compound & symmetry & theory & remark & result & experiment \\
\hline
half-Heusler LiAlSi & - & hybrid DFT (HSE06) & - & calculated minimum vertical gap between the valence and conduction bands 2.29 eV; calculated density 2.00 g/cm3; energy relative to competing phases -99 meV per atom & - \\
KB$_4$CN$_3$ & Cmcm & hybrid DFT (HSE06) & - & calculated minimum vertical gap between the valence and conduction bands 2.60 eV & - \\
CsZnAmS$_3$ & Cmcm & hybrid DFT (HSE06) & - & calculated minimum vertical gap between the valence and conduction bands 2.02 eV & - \\
TlRhF5 & C2/c & hybrid DFT (HSE06) & - & calculated minimum vertical gap between the valence and conduction bands 1.74 eV & - \\
Ca2TiSiO6 & Fm-3m & GW (G₀W₀@r²SCAN) & - & calculated minimum vertical gap between the valence and conduction bands 4.71 eV; quasi-particle pole strength at the valence band top 0.76; renormalisation factor Z at the conduction-band minimum 0.75 & - \\
RbLaP$_4$O$_{12}$ & P2$_1$ & DFT (r2SCAN) & - & calculated minimum vertical gap between the valence and conduction bands 5.84 eV & - \\
KHoTe$_2$ & R$\bar{3}$m & hybrid DFT (HSE06) & 4f levels left out & calculated minimum vertical gap between the valence and conduction bands 3.05 eV; calculated energy gap including spin-orbit interaction 1.66 eV & - \\
Hg$_2$BeTe$_3$ & Imm2 & r²SCAN+rVV10 & - & calculated minimum vertical gap between the valence and conduction bands 0.57 eV & - \\
Cm(CO$_3$)$_2$ & Cc & hybrid DFT (HSE06) & - & calculated minimum vertical gap between the valence and conduction bands 0.84 eV & - \\
RuS3O9 & Cc & DFT (r2SCAN) & - & calculated minimum vertical gap between the valence and conduction bands 1.65 eV & - \\
Ba$_2$NiPdO$_5$ & Pmma & r²SCAN+U & - & calculated minimum vertical gap between the valence and conduction bands 0.96 eV & - \\
LiNd2OsO6 & P21/c & hybrid DFT (HSE06) & 4f levels left out & calculated minimum vertical gap between the valence and conduction bands 2.42 eV & - \\
AgZn$_2$AlO$_4$ & I$\bar{4}$2m & hybrid DFT (HSE06) & - & calculated minimum vertical gap between the valence and conduction bands 2.38 eV; calculated density 5.59 g/cm3; energy relative to competing phases 87 meV per atom & - \\
Ba(BF$_4$)(PF$_6$) & P$\bar{6}$2m & hybrid DFT (HSE06) & - & calculated minimum vertical gap between the valence and conduction bands 10.01 eV; calculated energy gap including spin-orbit interaction 10.00 eV & - \\
BaSnGeAs$_2$ & P4$_2$mc & hybrid DFT (HSE06) & - & calculated minimum vertical gap between the valence and conduction bands 1.02 eV; calculated density 5.43 g/cm3; energy relative to competing phases 3 meV per atom & - \\
AsN$_2$H$_6$ & P$\bar{1}$ & hybrid DFT (HSE06) & - & calculated minimum vertical gap between the valence and conduction bands 0.61 eV; calculated energy gap including spin-orbit interaction 0.60 eV & - \\
Li$_2$Ca$_2$SbAs & Pmc2$_1$ & hybrid DFT (HSE06) & - & calculated minimum vertical gap between the valence and conduction bands 1.55 eV; calculated energy gap including spin-orbit interaction 1.42 eV & - \\
Ba8Bi4O17 & P1 & hybrid DFT (HSE06) & - & calculated minimum vertical gap between the valence and conduction bands 2.34 eV; calculated energy gap including spin-orbit interaction 1.60 eV; calculated min. direct gap (incl. SOC) 2.32 eV & - \\
yttrium carbodiimide (Y$_2$(CN$_2$)$_3$) & C2/m & GW (G₀W₀@r²SCAN) & - & calculated minimum vertical gap between the valence and conduction bands 4.57 eV; quasi-particle pole strength at the valence band top 0.78; renormalisation factor Z at the conduction-band minimum 0.83; calculated energy gap including spin-orbit interaction 4.34 eV; calculated min. direct gap (incl. SOC) 4.57 eV & - \\
monoclinic GaAlO3 & C2/m & r²SCANh & - & calculated minimum vertical gap between the valence and conduction bands 5.08 eV; calculated density 4.93 g/cm3; energy relative to competing phases 3 meV per atom & GaAlO3 (alloy, R-3c): band gap 6.45 eV (film, XPS energy-loss onset) \\
lanthanum tungsten nitride (LaWN$_3$) & R3c & hybrid DFT (HSE06) & - & calculated minimum vertical gap between the valence and conduction bands 2.19 eV & smallest direct gap 2.2 eV (powder) \\
RuGa$_2$ & Fddd & revTPSS & - & calculated minimum vertical gap between the valence and conduction bands 0.99 eV & - \\
SrAc2Si2O8 & R-3m & hybrid DFT (HSE06) & - & calculated minimum vertical gap between the valence and conduction bands 6.15 eV & - \\
Li2HgZrF8 & I-4 & DFT (r2SCAN) & - & calculated minimum vertical gap between the valence and conduction bands 4.87 eV; calculated energy gap including spin-orbit interaction 4.46 eV & - \\